Computed values

Ag3AuIn2Ga2Te8 (P-4) by r²SCAN+rVV10 -> maximum directional lattice thermal conductivity at 300 K from the Boltzmann transport equation with r2SCAN 0.59 W/(m K)
Ba4ZrAs4 (P2_1/c), temperature: 300 by DFT (r2SCAN) -> maximum directional lattice thermal conductivity at 300 K from the Boltzmann transport equation with r2SCAN 0.63 W/(m K), Tr(κL)/3 of the isotopically pure material at 300 K (BTE, r2SCAN functional) 0.60 W/(m K), relative weight of four-phonon processes in the scattering of heat-conducting phonons at 300 K (r2SCAN Boltzmann transport) 13.1 %, κ-weighted median phonon MFP (r2SCAN, BTE, 300 K) 15.4 nm, lattice contribution to the thermal conductivity along a at 300 K (Boltzmann transport, r2SCAN functional) 0.61 W/(m K), κ_lat,b (300 K, BTE, r2SCAN) 0.62 W/(m K)
CuAs2 (P21/c), temperature: 300 by DFT (r2SCAN) -> maximum directional lattice thermal conductivity at 300 K from the Boltzmann transport equation with r2SCAN 2.60 W/(m K), Tr(κL)/3 of the isotopically pure material at 300 K (BTE, r2SCAN functional) 2.25 W/(m K), relative weight of four-phonon processes in the scattering of heat-conducting phonons at 300 K (r2SCAN Boltzmann transport) 10.7 %, κ-weighted median phonon MFP (r2SCAN, BTE, 300 K) 45.8 nm, lattice contribution to the thermal conductivity along a at 300 K (Boltzmann transport, r2SCAN functional) 2.33 W/(m K), κ_lat,b (300 K, BTE, r2SCAN) 2.24 W/(m K)
In2TeSe4 (I4/m) by r²SCAN+rVV10 -> maximum directional lattice thermal conductivity at 300 K from the Boltzmann transport equation with r2SCAN 3.94 W/(m K)
YVO4 (I41/amd), temperature: 300 by DFT (r2SCAN) -> maximum directional lattice thermal conductivity at 300 K from the Boltzmann transport equation with r2SCAN 11.30 W/(m K), Tr(κL)/3 of the isotopically pure material at 300 K (BTE, r2SCAN functional) 9.14 W/(m K), relative weight of four-phonon processes in the scattering of heat-conducting phonons at 300 K (r2SCAN Boltzmann transport) 8.8 %, κ-weighted median phonon MFP (r2SCAN, BTE, 300 K) 24.1 nm, lattice contribution to the thermal conductivity along a at 300 K (Boltzmann transport, r2SCAN functional) 8.04 W/(m K), κ_lat,b (300 K, BTE, r2SCAN) 8.04 W/(m K); vs experimental value: thermal conductivity 8.9 W/(m K) (in the basal plane, 295 K, quasi-one-dimensional flash method)
K6NaGeVO8 (P2_1) by DFT (r2SCAN) -> maximum directional lattice thermal conductivity at 300 K from the Boltzmann transport equation with r2SCAN 0.85 W/(m K)
ZrSe2 (P-3m1), temperature: 300 by r²SCAN+rVV10 -> maximum directional lattice thermal conductivity at 300 K from the Boltzmann transport equation with r2SCAN 11.04 W/(m K), Tr(κL)/3 of the isotopically pure material at 300 K (BTE, r2SCAN functional) 8.24 W/(m K), relative weight of four-phonon processes in the scattering of heat-conducting phonons at 300 K (r2SCAN Boltzmann transport) 6.5 %, κ-weighted median phonon MFP (r2SCAN, BTE, 300 K) 53.4 nm, lattice contribution to the thermal conductivity along a at 300 K (Boltzmann transport, r2SCAN functional) 11.04 W/(m K), κ_lat,b (300 K, BTE, r2SCAN) 11.04 W/(m K)
monoclinic Y2MoO6, temperature: 300 by DFT (r2SCAN) -> maximum directional lattice thermal conductivity at 300 K from the Boltzmann transport equation with r2SCAN 3.69 W/(m K), Tr(κL)/3 of the isotopically pure material at 300 K (BTE, r2SCAN functional) 3.04 W/(m K), relative weight of four-phonon processes in the scattering of heat-conducting phonons at 300 K (r2SCAN Boltzmann transport) 6.0 %, κ-weighted median phonon MFP (r2SCAN, BTE, 300 K) 19.4 nm, lattice contribution to the thermal conductivity along a at 300 K (Boltzmann transport, r2SCAN functional) 3.34 W/(m K), κ_lat,b (300 K, BTE, r2SCAN) 2.60 W/(m K)